A nitrogen substitutional on oxygen in pre-perovskite lead titanium oxide (8h site at (0.03, 0.6, 0), under the most favorable growth conditions for the defect) was studied in r2SCAN with HSE06 band edges, where its formation energy with Fermi level at valence band top (charge +1) equals 2.75 eV, its formation energy with Fermi level at valence band top (charge 0) equals 3.47 eV and its formation energy with Fermi level at valence band top (charge -1) equals 4.42 eV.
tetragonal Zr₃GeO₈ (space group No. 121) was studied in r2SCAN, where its mean linear thermal expansion (1300 K) equals 8.2 ppm/K.
Within r2SCAN+U, triclinic Ti₁₁O₁₈ (space group No. 1) is found to have an elastic constant (C24) of 6.1 GPa, an elastic constant (C25) of -6.0 GPa, an elastic constant (C26) of 1.1 GPa, an elastic constant (C34) of -2.3 GPa, an elastic constant (C35) of -5.1 GPa and an elastic constant (C36) of 3.3 GPa.
hexagonal KSi₂O₃N (space group No. 182) was studied in Boltzmann equation in the hybrid HSE06, where its share of the lattice thermal conductivity that is tunnelling between modes at 300 K by the Boltzmann equation in HSE06 equals 17.29 %, its ratio of the best direction's lattice thermal conductivity to the worst's at 300 K by the Boltzmann equation in HSE06 equals 1.77, its lattice thermal conductivity in its worst direction at 300 K by the Boltzmann equation in HSE06 equals 3.62 W/(m K), its mean width of the phonons, as a share of their frequency, in HSE06 at 300 K equals 3.2 % and its mean lattice thermal conductivity in HSE06 at 300 K equals 4.55 W/(m K).
Within r2SCAN+rVV10, monoclinic C₁₀H₂₄Cl₂GeP₂ (space group No. 15) is found to have a mean Bader basin volume (Ge) of 25.4 Å³, a mean Bader basin volume (C) of 10.3 Å³, a mean Bader basin volume (P) of 11.1 Å³, a mean Bader basin volume (H) of 6.2 Å³ and a mean Bader basin volume (Cl) of 32.0 Å³.
cubic calcium difluoride was studied in r2SCAN, where its band gap's slope at 300 K equals -1.63 meV/K, its band gap's zero point shift equals -794 meV, its band gap's shift at 300 K equals -1047 meV, its band gap's change from 0 to 300 K equals -253 meV and its mean electronic permittivity equals 2.20. Experiment gives CaF2 (Fm-3m) an electronic permittivity of 2.02 (295 K, infrared reflectivity).
orthorhombic Zr₂Fe₂Al (space group No. 71) was studied in r2SCAN, where its bulk modulus equals 117 GPa.
Within r2SCAN, CGGG garnet is found to have a mean Bader charge (Ca) of 1.62 e, a mean Bader charge (Ga) of 2.06 e, a mean Bader charge (Ge) of 2.43 e and a mean Bader charge (O) of -1.35 e.
LaPd4In6 (space group P-6m2) was studied in r2SCAN, where its resistivity times mean free path along worst axis equals 22.1 ×10⁻¹⁶ Ω m².
Within HISS+SOC, the (11-20) surface of CsBr3 (space group R-3m) (6.4 Å film) is found to have a surface electron affinity of 4.03 eV.
Within r2SCAN, tetragonal Ba₂Pd₄AuSb₃ (space group No. 115) is found to have a states at Fermi level with spin-orbit coupling of 0.46 per eV per atom.
tetragonal MgNiZn₂ (space group No. 139) was studied in r2SCAN, where its mean interband ε2 from 800 to 2500 nm equals 21.
Within r2SCAN, In3Ga2AsSb4 (space group R3m) (-0.5% biaxial strain in the (0001) plane) is found to have a density of states within about 0.2 eV of the Fermi level of 0.025 states/eV per atom, an energy relative to the unstrained cell of 0.554 meV/atom and a mean in-plane stress, positive in tension of -0.535 GPa.
Within r2SCAN, tetragonal HfZrTiZn (space group No. 99) is found to have a states at the Fermi level per eV per atom of its element (Hf 5d) of 0.58, a states at the Fermi level per eV per atom of its element (Zr 4d) of 1.14, a states at the Fermi level per eV per atom of its element (Ti 3d) of 1.33 and a states at the Fermi level per eV per atom of its element (Zn 3d) of 0.015.
Within r2SCAN+rVV10, C4H5O3F3 (space group C2) is found to have an energy above hull of 190 meV/atom, a cohesive energy of 4.57 eV/atom and a density of 1.85 g/cm³.
Within r2SCAN, the (111) surface of CrMnB2 (space group Amm2) is found to have a surface energy of 2.70 J/m².